Benchmark for akimotoite (MgSiO3) (R-3)

### Debye temperature
| source | value | notes |
|---|---|---|
| GGA-PBE | 893.4 K | calculated |
| PET-MAD-S 1.6+D3(BJ) (machine-learned potential) | 961 K | calculated |
| rigid-ion Morse (force field) | 733.3 K | calculated |
| GGA-PBEsol | 922.2 K | calculated |
| r²SCAN | 951 K | calculated |
| SevenNet-0 (machine-learned potential) | 866.5 K | calculated |
| PET-OMAD-S (machine-learned potential) | 918.2 K | calculated |
| PET-OMat-S (machine-learned potential) | 898.1 K | calculated |
| PET-MAD-S 1.6 (machine-learned potential) | 947.1 K | calculated |
| LDA | 945.8 K | calculated |
| experiment | 943 K | ilmenite, 298 K, from elastic constants, from room-temperature elastic moduli |

### Entropy at 300 K
| source | value | notes |
|---|---|---|
| GGA-PBEsol | 54.7 J/(K mol MgSiO3) | calculated |
| r²SCAN | 51.95 J/(K mol MgSiO3) | calculated |
| PET-OMAD-S (machine-learned potential) | 55.3 J/(K mol MgSiO3) | calculated |
| experiment | 54.013 J/(mol K) | standard entropy, akimotoite, 298 K |
| experiment | 53.7 J/(mol K) | standard entropy, 298.15 K, thermal relaxation calorimetry |

### C11
| source | value | notes |
|---|---|---|
| r2SCAN+D4 | 471 GPa | calculated |
| HSE | 468 GPa | calculated |
| HSEsol | 480 GPa | calculated |
| LDA | 461.8 GPa | calculated |
| r²SCAN | 465.1 GPa | calculated |
| r2SCANh | 478 GPa | calculated |
| MS2 | 462 GPa | calculated |
| PET-MAD-S 1.6 (machine-learned potential) | 450.2 GPa | calculated |
| GGA-PBE | 416.6 GPa | calculated |
| GGA-PBEsol | 438.4 GPa | calculated |
| PET-OMat-S (machine-learned potential) | 416.7 GPa | calculated |
| rev-vdW-DF2 | 430 GPa | calculated |
| PBE0 | 468 GPa | calculated |
| BLYP | 406 GPa | calculated |
| experiment | 472 GPa | ilmenite, single crystal |
| experiment | 457 GPa | single crystal, Brillouin spectroscopy at room conditions |

### Heat capacity at 300 K
| source | value | notes |
|---|---|---|
| r²SCAN | 78.5 J/(K mol MgSiO3) | calculated |
| GGA-PBEsol | 80.5 J/(K mol MgSiO3) | calculated |
| PET-OMAD-S (machine-learned potential) | 81 J/(K mol MgSiO3) | calculated |
| experiment | 78 J/(mol K) | heat capacity, ilmenite, 300 K |
| experiment | 77 J/(mol K) | heat capacity, 300 K, smoothed fit to three published calorimetric data sets |

### C12
| source | value | notes |
|---|---|---|
| optB88-vdW | 141 GPa | calculated |
| revPBE | 133 GPa | calculated |
| rVV10 | 137 GPa | calculated |
| r²SCAN | 152.4 GPa | calculated |
| vdW-DF-cx | 143 GPa | calculated |
| HSE | 156 GPa | calculated |
| optB86b-vdW | 143 GPa | calculated |
| LDA | 155.3 GPa | calculated |
| LAK | 150 GPa | calculated |
| GGA-PBE | 138.8 GPa | calculated |
| AM05 | 144 GPa | calculated |
| revPBE+D3 | 142 GPa | calculated |
| PBE0 | 156 GPa | calculated |
| HSE06+D3 | 161 GPa | calculated |
| experiment | 168 GPa | ilmenite, single crystal |
| experiment | 153 GPa | single crystal, Brillouin spectroscopy at room conditions |

### C66
| source | value | notes |
|---|---|---|
| SCAN | 159 GPa | calculated |
| rev-vdW-DF2 | 144 GPa | calculated |
| vdW-DF2 | 133 GPa | calculated |
| GGA-PBEsol | 144 GPa | calculated |
| r2SCAN+D4 | 158 GPa | calculated |
| revPBE+D3 | 146 GPa | calculated |
| B3LYP | 152 GPa | calculated |
| revTPSS | 146 GPa | calculated |
| HSE | 156 GPa | calculated |
| LDA | 153 GPa | calculated |
| PBE0 | 156 GPa | calculated |
| optB86b-vdW | 144 GPa | calculated |
| GGA-PBE | 139 GPa | calculated |
| r²SCAN | 156 GPa | calculated |
| experiment | 152 GPa | ilmenite, single crystal |

### Volume
| source | value | notes |
|---|---|---|
| GGA-PBE | 9.06 Å³/atom | calculated |
| r2SCANh | 8.69 Å³/atom | calculated |
| MS2 | 8.75 Å³/atom | calculated |
| PET-OMAD-S (machine-learned potential) | 8.849 Å³/atom | calculated |
| r²SCAN | 8.76 Å³/atom | calculated |
| vdW-DF3-opt2 | 8.9 Å³/atom | calculated |
| HSE | 8.74 Å³/atom | calculated |
| r2SCAN+D3 | 8.67 Å³/atom | calculated |
| GGA-PBEsol | 8.835 Å³/atom | calculated |
| vdW-DF-cx | 8.91 Å³/atom | calculated |
| SCAN | 8.7 Å³/atom | calculated |
| PBE0 | 8.74 Å³/atom | calculated |
| SevenNet-l3i5 (machine-learned potential) | 9.061 Å³/atom | calculated |
| rigid-ion Morse (force field) | 9.257 Å³/atom | calculated |
| experiment | 8.75 Å³/atom | diffraction |

### Highest zone-center phonon (calculated without LO-TO splitting)
| source | value | notes |
|---|---|---|
| PET-OMat-S (machine-learned potential) | 761.5 cm⁻¹ | calculated |
| rigid-ion Morse (force field) | 918.6 cm⁻¹ | calculated |
| PW91 | 766.4 cm⁻¹ | calculated |
| r²SCAN | 797 cm⁻¹ | calculated |
| GGA-PBE | 758.6 cm⁻¹ | calculated |
| LDA | 793.4 cm⁻¹ | calculated |
| PET-OMAD-S (machine-learned potential) | 774 cm⁻¹ | calculated |
| GGA-PBEsol | 776 cm⁻¹ | calculated |
| BLYP | 747 cm⁻¹ | calculated |
| r2SCAN+D3(BJ) | 809.6 cm⁻¹ | calculated |
| HSE | 803.9 cm⁻¹ | calculated |
| r2SCAN+rVV10 | 802.1 cm⁻¹ | calculated |
| rev-vdW-DF2 | 772.2 cm⁻¹ | calculated |
| MACE-MPA-0 (machine-learned potential) | 751.9 cm⁻¹ | calculated |
| experiment | 802 cm⁻¹ | powder, 293 K, Raman spectroscopy |

### Density
| source | value | notes |
|---|---|---|
| GGA-PBEsol | 3.773 g/cm³ | calculated |
| GGA-PBE | 3.679 g/cm³ | calculated |
| r2SCAN+U | 3.81 g/cm³ | calculated |
| HSE06+D3 | 3.91 g/cm³ | calculated |
| r²SCAN | 3.81 g/cm³ | calculated |
| LDA | 3.882 g/cm³ | calculated |
| r2SCAN0 | 3.89 g/cm³ | calculated |
| HSE | 3.82 g/cm³ | calculated |
| r2SCAN+D3(BJ) | 3.853 g/cm³ | calculated |
| experiment | 3.8 g/cm³ | akimotoite |

### Thermal expansion at 300 K
| source | value | notes |
|---|---|---|
| PET-OMAD-S (machine-learned potential) | 6.787 10⁻⁶/K | calculated |
| r²SCAN | 6.089 10⁻⁶/K | calculated |
| GGA-PBEsol | 6.563 10⁻⁶/K | calculated |
| experiment | 8.13 10⁻⁶/K | 298 to 876 K, X-ray cell volumes |